Calculations on cubic Ni2FeSe4 (Fd-3m, #227) with DFT (r2SCAN) yield a mass per unit volume of 6.17 g/cm^3, an atomization energy per atom of 3.82 eV per atom and a DOS(EF) of 0.42 per eV per atom. With r2SCAN+rVV10, we obtain for NiB (Cmcm) a mean atomic volume of 7.8 Å^3/atom. In the lab, it shows a volume of 8.02 Å³/atom (diffraction). Calculations on half-Heusler ScNiSb with rSCAN yield a mean atomic volume of 18.7 Å^3/atom. With DFT (r2SCAN), we obtain for the (110) tetragonal TiZrCN surface (P4/mmm, #123) (6.7 Å thick film) an E_surf of 1.34 J m-2. Calculations on epsilon-iron monosilicide (P2_13, #198) (under an applied pressure of 16 GPa) with DFT (PBEsol) yield a longitudinal sound velocity vl (polycrystalline) of 8.974 km s⁻¹, a polycrystalline transverse sound velocity of 5.138 km s⁻¹ and a Debye temperature from elastic constants of 786.5 K. Measurements on FeSi (P213) at ambient pressure find a Debye temperature of 690 K (from elastic constants, ultrasonic elastic constants). Calculations on orthorhombic CdSeO3·H2O (Ama2, #40) with r2SCAN+D4 yield a mass per unit volume of 4.35 g/cm^3 and an E_compound − E_competing phases of 12 meV/atom. In experiments on CdSeO3(H2O) (orthorhombic), the density is 4.355 g/cm³ (calculated from X-ray cell). With DFT (r2SCAN), we obtain for hexagonal TiNbS2 (P-6m2, #187) a net magnetization of 0.00 μ_B/atom. Calculations on zircon-type scandium arsenate (I4_1/amd, #141) with hybrid DFT (HSE06) yield a calculated band-gap energy of 6.03 eV. Calculations on orthorhombic RbCuS (Cmcm, #63) with DD-r2SCANH with spin-orbit coupling yield a calculated band-gap energy of 3.74 eV. With DFT (r2SCAN), we obtain for YPtP (P-6m2) a mean atomic volume of 19.0 Å^3/atom. Calculations on cubic NaSrFe2O6 (Fm-3m, #225) with DFT (r2SCAN) yield a maximum local magnetic moment of 2.94 Bohr magnetons, a spontaneous magnetization of 0.85 T, an absolute DOS spin polarization at EF of 47 % and an energetic preference for ferromagnetism over the lowest-lying alternative ordering of 55 meV per magnetic atom. With DFT (PBE), we obtain for rhombohedral NaLiN2O6 (R-3, #148) (remark: doubtful) a directional harmonic mean hole mass ⟨1/mh*⟩⁻¹ of 8.618 m_0. Calculations on orthorhombic potassium tribromide (KBr3) (Pnnm, #58) with DD-r2SCANH with spin-orbit coupling yield a DD-r2SCANH minimum direct gap minus fundamental gap of 0.10 eV. With r2SCAN+rVV10, we obtain for orthorhombic boron monosulfide (BS) (Pnnm, #58) an electron DOS mass of 2.25 m_0, an effective electron mass mn* in the direction of lowest mass of 0.46 m_0, a m*e along the heaviest axis of 2.02 m_0, an interband spacing to the next-higher band at the electron band edge of 0.01 eV, a density of states effective mass of holes mdh of 1.03 m_0 and a smallest principal effective mass of holes of 0.39 m_0. Experimentally, BS (R-3m) has a hole mass of 0.93 m_e (in the basal plane, 295 K, micro-ARPES). Calculations on Na2Zn(CO3)2 (R-3) with DFT (r2SCAN) yield a net magnetization of 0.00 μ_B/atom. Calculations on trigonal BaB2O3F2 (P321, #150) with hybrid DFT (HSE06) yield a calculated lowest direct bandgap of 9.07 eV. With rVV10, we obtain for a sheet of alpha-SnS (Pnma) (1 layer) an energy of cleavage of 0.55 J m-2. Calculations on Ruddlesden-Popper SrLa2Al2O7 with DFT (r2SCAN) yield a low-frequency dielectric constant of 22.0. Experimentally, SrLa2Al2O7 (alloy, I4/mmm) has a static permittivity of 18.8 (microwave dielectric measurement). With DFT (PBE), we obtain for TaMoRu4B4 (P1) a mean atomic volume of 11.2 Å^3/atom. With DFT (r2SCAN), we obtain for melilite-type Y2Be2GeO7 a mass per unit volume of 4.83 g/cm^3, an E_compound − E_competing phases of -20 meV/atom and an atomization energy per atom of 6.43 eV per atom. With DFT (PBE), we obtain for YSiI (P-3m1) (wavelength: 633, thickness: 10) a smallest eigenvalue of the plasma frequency tensor of 0.29 eV, a reflectivity at 633 nm of 40 %, a plasmonic FOM (−Re ε/Im ε) at 633 nm of 0.00, a L* colour parameter of 62, an a* (CIE 1976 L*a*b*) of 8 and a b* component in CIE L*a*b* color space of 4. With DFT (r2SCAN), we obtain for rhombohedral KTa(BO3)2 (R-3, #148) (temperature: 300) a phonon thermal conductivity κph in the direction where it is highest, from the Boltzmann equation with r2SCAN at 300 K of 4.36 W/(m K), an isotope-pure κph at T = 300 K, averaged over directions (BTE, r2SCAN) of 3.27 W/(m K), a fractional four-phonon contribution to the inverse lifetime of heat-carrying phonons at 300 K from Boltzmann transport theory at the r2SCAN level of 20 % and a phonon mean-free-path at a normalised accumulated thermal conductivity of 0.5 at 300 K (Peierls–Boltzmann equation, r²SCAN) of 12.2 nm. Calculations on tetragonal RhNbO4 (I4_1md, #109) with DFT (r2SCAN) yield a net magnetization of 0.00 μ_B/atom. Calculations on cubic ZrTi3N4 (Pm-3m, #221) with DFT (PBEsol) yield a resistivity ρ at 300 K of 18.3 μΩ·cm. With HSE06@PBE, we obtain for tetragonal HgZn2Te3 (I-4m2, #119) a calculated band-gap energy of 1.30 eV. Calculations on sphalerite (zinc sulphide) with DFT (PBE) yield a mass per unit volume of 4.01 g/cm^3, an E_compound − E_competing phases of -543 meV/atom and an atomization energy per atom of 2.91 eV per atom. In the lab, ZnS (F-43m) shows a density of 4.09 g/cm³ (α, cubic, 293 K) and a cohesive energy of 609 kJ/mol (zinc blende). Calculations on tetragonal Mn5PtSn2 (P4/mmm, #123) with DFT (r2SCAN) yield a mass per unit volume of 8.80 g/cm^3, an E_compound − E_competing phases of 20 meV/atom, an atomization energy per atom of 3.78 eV per atom and a DOS(EF) of 0.36 per eV per atom. Calculations on 3R-cuprous aluminate (temperature: 300) with DFT (PBEsol) yield a PBEsol κ_lat enhancement from full isotopic enrichment of all elements at T = 300 K of 1.4 %. With hybrid DFT (HSE06), we obtain for rock-salt calcium selenide (Fm-3m, #225) (uniaxial [001] strain of +3%) a calculated band-gap energy of 3.00 eV. As measured, unstrained CaSe (Fm-3m) has a band gap of 3.85 eV. With DFT (PBEsol), we obtain for 6H-SiC (P63mc) (+1.5% uniaxial strain along [0001]) a min. optical phonon freq. at Γ (imag. as negative) of 138.9 cm⁻¹, a lattice thermal conductivity at 300 K, averaged over x, y and z of 333.6 W/(m K), a lattice contribution to the thermal conductivity normal to the c axis at 300 K of 378.5 W/(m K), a lattice thermal conductivity κL along c at 300 K of 243.7 W/(m K) and an isotopically pure lattice thermal conductivity κ_pure at 300 K, averaged over x, y and z of 375.4 W/(m K). When SiC (6H, P63mc) is measured, the thermal conductivity is 4.9 W/(cm K) (293 K, doping 1e17 cm-3). When unstrained SiC (6H, P63mc) is measured, the thermal conductivity is 490 W/(m K) (single crystal, in the basal plane, 300 K, high purity) and the thermal conductivity is 273 W/(m K) (single crystal, along c, 300 K, semi-insulating). With r2SCAN+U+rVV10, we obtain for orthorhombic KMnWBr6 (P222_1, #17) a ΔHf of -1.10 eV per atom. Calculations on GaAlN2 (P3m1) with DFT (PBE) yield a low-frequency dielectric constant of 9.7.